[DFT (r2SCAN)] Cu3(PO4)F3 (R3): heat capacity at constant volume (50 K) = 52 J/(mol K), heat capacity at constant volume (100 K) = 103 J/(mol K), heat capacity at constant volume (200 K) = 168 J/(mol K), heat capacity at constant volume (298 K) = 205 J/(mol K), heat capacity at constant volume (600 K) = 250 J/(mol K), heat capacity at constant volume (1000 K) = 264 J/(mol K)
[DFT (r2SCAN)] cristobalite-type BAsO4: heat capacity at constant volume (50 K) = 10.2 J/(mol K), heat capacity at constant volume (100 K) = 28.8 J/(mol K), heat capacity at constant volume (200 K) = 61.8 J/(mol K), heat capacity at constant volume (298 K) = 87.0 J/(mol K), heat capacity at constant volume (600 K) = 125.4 J/(mol K), heat capacity at constant volume (1000 K) = 139.8 J/(mol K)
[DFT (r2SCAN)] CaRu2P2 (I4/mmm): heat capacity at constant volume (50 K) = 18.5 J/(mol K), heat capacity at constant volume (100 K) = 55.5 J/(mol K), heat capacity at constant volume (200 K) = 95.5 J/(mol K), heat capacity at constant volume (298 K) = 110.0 J/(mol K), heat capacity at constant volume (600 K) = 120.5 J/(mol K), heat capacity at constant volume (1000 K) = 123.5 J/(mol K)
[DFT (r2SCAN)] zeolite Li-ABW (LiAlSiO4·H2O): heat capacity at constant volume (50 K) = 19 J/(mol K), heat capacity at constant volume (100 K) = 52 J/(mol K), heat capacity at constant volume (200 K) = 108 J/(mol K), heat capacity at constant volume (298 K) = 146 J/(mol K), heat capacity at constant volume (600 K) = 199 J/(mol K), heat capacity at constant volume (1000 K) = 221 J/(mol K)
[DFT (r2SCAN)] Ca3AlP3 (Cmce): heat capacity at constant volume (50 K) = 32.9 J/(mol K), heat capacity at constant volume (100 K) = 89.6 J/(mol K), heat capacity at constant volume (200 K) = 140.7 J/(mol K), heat capacity at constant volume (298 K) = 157.5 J/(mol K), heat capacity at constant volume (600 K) = 170.1 J/(mol K), heat capacity at constant volume (1000 K) = 172.9 J/(mol K)
[DFT (r2SCAN)] PdSO4 (C2/c): heat capacity at constant volume (50 K) = 18.6 J/(mol K), heat capacity at constant volume (100 K) = 42.0 J/(mol K), heat capacity at constant volume (200 K) = 75.0 J/(mol K), heat capacity at constant volume (298 K) = 96.6 J/(mol K), heat capacity at constant volume (600 K) = 128.4 J/(mol K), heat capacity at constant volume (1000 K) = 141.0 J/(mol K)
[r²SCAN+U] WMo2O6 (P4_2/mnm): heat capacity at constant volume (50 K) = 18.9 J/(mol K), heat capacity at constant volume (100 K) = 62.1 J/(mol K), heat capacity at constant volume (200 K) = 130.5 J/(mol K), heat capacity at constant volume (298 K) = 167.4 J/(mol K), heat capacity at constant volume (600 K) = 207.0 J/(mol K), heat capacity at constant volume (1000 K) = 217.8 J/(mol K)
[r²SCAN+rVV10] Ag2HgSnSe2S2 (Fmm2): heat capacity at constant volume (50 K) = 89.6 J/(mol K), heat capacity at constant volume (100 K) = 140.0 J/(mol K), heat capacity at constant volume (200 K) = 178.4 J/(mol K), heat capacity at constant volume (298 K) = 189.6 J/(mol K), heat capacity at constant volume (600 K) = 196.8 J/(mol K), heat capacity at constant volume (1000 K) = 198.4 J/(mol K)
[DFT (r2SCAN)] LiBa2B5O10 (P21/m): heat capacity at constant volume (50 K) = 50 J/(mol K), heat capacity at constant volume (100 K) = 108 J/(mol K), heat capacity at constant volume (200 K) = 194 J/(mol K), heat capacity at constant volume (298 K) = 259 J/(mol K), heat capacity at constant volume (600 K) = 367 J/(mol K), heat capacity at constant volume (1000 K) = 414 J/(mol K)
[DFT (r2SCAN)] SrZn2 (Imma): heat capacity at constant volume (50 K) = 38.1 J/(mol K), heat capacity at constant volume (100 K) = 61.8 J/(mol K), heat capacity at constant volume (200 K) = 71.1 J/(mol K), heat capacity at constant volume (298 K) = 73.2 J/(mol K), heat capacity at constant volume (600 K) = 74.4 J/(mol K), heat capacity at constant volume (1000 K) = 74.7 J/(mol K)
[r²SCAN+rVV10] Tl2Nb3Br9 (C2/m): heat capacity at constant volume (50 K) = 157 J/(mol K), heat capacity at constant volume (100 K) = 259 J/(mol K), heat capacity at constant volume (200 K) = 319 J/(mol K), heat capacity at constant volume (298 K) = 335 J/(mol K), heat capacity at constant volume (600 K) = 346 J/(mol K), heat capacity at constant volume (1000 K) = 349 J/(mol K)
[DFT (r2SCAN)] Mg3WN4 (Pmn2_1): heat capacity at constant volume (50 K) = 14.4 J/(mol K), heat capacity at constant volume (100 K) = 46.4 J/(mol K), heat capacity at constant volume (200 K) = 104.8 J/(mol K), heat capacity at constant volume (298 K) = 140.0 J/(mol K), heat capacity at constant volume (600 K) = 180.0 J/(mol K), heat capacity at constant volume (1000 K) = 192.0 J/(mol K)
[DFT (r2SCAN)] Ba3Sr3NbO8 (R-3m): heat capacity at constant volume (50 K) = 92 J/(mol K), heat capacity at constant volume (100 K) = 190 J/(mol K), heat capacity at constant volume (200 K) = 292 J/(mol K), heat capacity at constant volume (298 K) = 332 J/(mol K), heat capacity at constant volume (600 K) = 362 J/(mol K), heat capacity at constant volume (1000 K) = 369 J/(mol K)
[DFT (r2SCAN)] CaRu2Ge2 (I4/mmm): heat capacity at constant volume (50 K) = 28.0 J/(mol K), heat capacity at constant volume (100 K) = 72.5 J/(mol K), heat capacity at constant volume (200 K) = 106.5 J/(mol K), heat capacity at constant volume (298 K) = 116.0 J/(mol K), heat capacity at constant volume (600 K) = 122.5 J/(mol K), heat capacity at constant volume (1000 K) = 124.0 J/(mol K)
[DFT (r2SCAN)] Ho6Zn23 (Fm-3m): heat capacity at constant volume (50 K) = 276 J/(mol K), heat capacity at constant volume (100 K) = 536 J/(mol K), heat capacity at constant volume (200 K) = 667 J/(mol K), heat capacity at constant volume (298 K) = 696 J/(mol K), heat capacity at constant volume (600 K) = 716 J/(mol K), heat capacity at constant volume (1000 K) = 722 J/(mol K)
[DFT (r2SCAN)] AgV2O6 (P-1): heat capacity at constant volume (50 K) = 23.4 J/(mol K), heat capacity at constant volume (100 K) = 68.4 J/(mol K), heat capacity at constant volume (200 K) = 132.3 J/(mol K), heat capacity at constant volume (298 K) = 166.5 J/(mol K), heat capacity at constant volume (600 K) = 205.2 J/(mol K), heat capacity at constant volume (1000 K) = 216.9 J/(mol K)
[DFT (r2SCAN)] Zr8C5N3 (R-3m): heat capacity at constant volume (50 K) = 29 J/(mol K), heat capacity at constant volume (100 K) = 112 J/(mol K), heat capacity at constant volume (200 K) = 238 J/(mol K), heat capacity at constant volume (298 K) = 307 J/(mol K), heat capacity at constant volume (600 K) = 371 J/(mol K), heat capacity at constant volume (1000 K) = 389 J/(mol K)
[DFT (r2SCAN)] KNaPrTaO5 (P4/nmm): heat capacity at constant volume (50 K) = 40.5 J/(mol K), heat capacity at constant volume (100 K) = 93.6 J/(mol K), heat capacity at constant volume (200 K) = 153.0 J/(mol K), heat capacity at constant volume (298 K) = 181.8 J/(mol K), heat capacity at constant volume (600 K) = 211.5 J/(mol K), heat capacity at constant volume (1000 K) = 219.6 J/(mol K)
[r²SCAN+U] Ca2MnInO5 (P2_1): heat capacity at constant volume (50 K) = 26.1 J/(mol K), heat capacity at constant volume (100 K) = 75.6 J/(mol K), heat capacity at constant volume (200 K) = 148.5 J/(mol K), heat capacity at constant volume (298 K) = 181.8 J/(mol K), heat capacity at constant volume (600 K) = 212.4 J/(mol K), heat capacity at constant volume (1000 K) = 219.6 J/(mol K)
[r²SCAN+rVV10] MgCl2·H2O (Pnma): heat capacity at constant volume (50 K) = 23.4 J/(mol K), heat capacity at constant volume (100 K) = 57.6 J/(mol K), heat capacity at constant volume (200 K) = 93.0 J/(mol K), heat capacity at constant volume (298 K) = 107.4 J/(mol K), heat capacity at constant volume (600 K) = 122.4 J/(mol K), heat capacity at constant volume (1000 K) = 130.8 J/(mol K) [measured: heat capacity = 27.55 cal/(mol K) for MgCl2(H2O)1 (298 K)]
[DFT (r2SCAN)] La3ScO6 (Cmc2_1): heat capacity at constant volume (50 K) = 39 J/(mol K), heat capacity at constant volume (100 K) = 101 J/(mol K), heat capacity at constant volume (200 K) = 176 J/(mol K), heat capacity at constant volume (298 K) = 208 J/(mol K), heat capacity at constant volume (600 K) = 237 J/(mol K), heat capacity at constant volume (1000 K) = 245 J/(mol K)
[DFT (r2SCAN)] TaMnIrAl (F-43m): heat capacity at constant volume (50 K) = 16.0 J/(mol K), heat capacity at constant volume (100 K) = 49.2 J/(mol K), heat capacity at constant volume (200 K) = 80.4 J/(mol K), heat capacity at constant volume (298 K) = 90.0 J/(mol K), heat capacity at constant volume (600 K) = 97.2 J/(mol K), heat capacity at constant volume (1000 K) = 98.8 J/(mol K)
[DFT (r2SCAN)] Sc6TeO12 (R-3): heat capacity at constant volume (50 K) = 28 J/(mol K), heat capacity at constant volume (100 K) = 114 J/(mol K), heat capacity at constant volume (200 K) = 268 J/(mol K), heat capacity at constant volume (298 K) = 352 J/(mol K), heat capacity at constant volume (600 K) = 437 J/(mol K), heat capacity at constant volume (1000 K) = 460 J/(mol K)
[r²SCAN+rVV10] Cs2Te2 (Pbam): heat capacity at constant volume (50 K) = 73.2 J/(mol K), heat capacity at constant volume (100 K) = 90.8 J/(mol K), heat capacity at constant volume (200 K) = 97.2 J/(mol K), heat capacity at constant volume (298 K) = 98.8 J/(mol K), heat capacity at constant volume (600 K) = 99.6 J/(mol K), heat capacity at constant volume (1000 K) = 99.6 J/(mol K)
[DFT (r2SCAN)] Ga4CO4 (Cmc2_1): heat capacity at constant volume (50 K) = 24.3 J/(mol K), heat capacity at constant volume (100 K) = 68.4 J/(mol K), heat capacity at constant volume (200 K) = 127.8 J/(mol K), heat capacity at constant volume (298 K) = 163.8 J/(mol K), heat capacity at constant volume (600 K) = 204.3 J/(mol K), heat capacity at constant volume (1000 K) = 216.9 J/(mol K)
[r²SCAN+rVV10] Ba2Sr2P2O (I4/mmm): heat capacity at constant volume (50 K) = 68.6 J/(mol K), heat capacity at constant volume (100 K) = 120.4 J/(mol K), heat capacity at constant volume (200 K) = 154.7 J/(mol K), heat capacity at constant volume (298 K) = 164.5 J/(mol K), heat capacity at constant volume (600 K) = 172.2 J/(mol K), heat capacity at constant volume (1000 K) = 173.6 J/(mol K)
[r²SCAN+rVV10] KNaTe (Pnma): heat capacity at constant volume (50 K) = 36.9 J/(mol K), heat capacity at constant volume (100 K) = 60.0 J/(mol K), heat capacity at constant volume (200 K) = 70.5 J/(mol K), heat capacity at constant volume (298 K) = 72.9 J/(mol K), heat capacity at constant volume (600 K) = 74.4 J/(mol K), heat capacity at constant volume (1000 K) = 74.7 J/(mol K)
[r²SCAN+U] AgMnF4 (P21/c): heat capacity at constant volume (50 K) = 37.2 J/(mol K), heat capacity at constant volume (100 K) = 73.8 J/(mol K), heat capacity at constant volume (200 K) = 112.8 J/(mol K), heat capacity at constant volume (298 K) = 129.0 J/(mol K), heat capacity at constant volume (600 K) = 144.0 J/(mol K), heat capacity at constant volume (1000 K) = 147.6 J/(mol K)
[DFT (r2SCAN)] La5Y3O12 (I212121): heat capacity at constant volume (50 K) = 70 J/(mol K), heat capacity at constant volume (100 K) = 196 J/(mol K), heat capacity at constant volume (200 K) = 358 J/(mol K), heat capacity at constant volume (298 K) = 422 J/(mol K), heat capacity at constant volume (600 K) = 478 J/(mol K), heat capacity at constant volume (1000 K) = 490 J/(mol K)
[DFT (r2SCAN)] Mn3Al2Si3 (P-1): heat capacity at constant volume (50 K) = 19.2 J/(mol K), heat capacity at constant volume (100 K) = 74.4 J/(mol K), heat capacity at constant volume (200 K) = 144.8 J/(mol K), heat capacity at constant volume (298 K) = 171.2 J/(mol K), heat capacity at constant volume (600 K) = 192.0 J/(mol K), heat capacity at constant volume (1000 K) = 196.8 J/(mol K)
[DFT (r2SCAN)] TlBiP2S6 (P2_1): heat capacity at constant volume (50 K) = 81 J/(mol K), heat capacity at constant volume (100 K) = 137 J/(mol K), heat capacity at constant volume (200 K) = 193 J/(mol K), heat capacity at constant volume (298 K) = 217 J/(mol K), heat capacity at constant volume (600 K) = 240 J/(mol K), heat capacity at constant volume (1000 K) = 246 J/(mol K)
[DFT (r2SCAN)] LaPO4 (Cmcm): heat capacity at constant volume (50 K) = 19.8 J/(mol K), heat capacity at constant volume (100 K) = 48.6 J/(mol K), heat capacity at constant volume (200 K) = 82.2 J/(mol K), heat capacity at constant volume (298 K) = 102.0 J/(mol K), heat capacity at constant volume (600 K) = 130.8 J/(mol K), heat capacity at constant volume (1000 K) = 142.2 J/(mol K) [measured: LaPO4 (P21/c): heat capacity = 101.3 J/(mol K) (298 K, calorimetry)]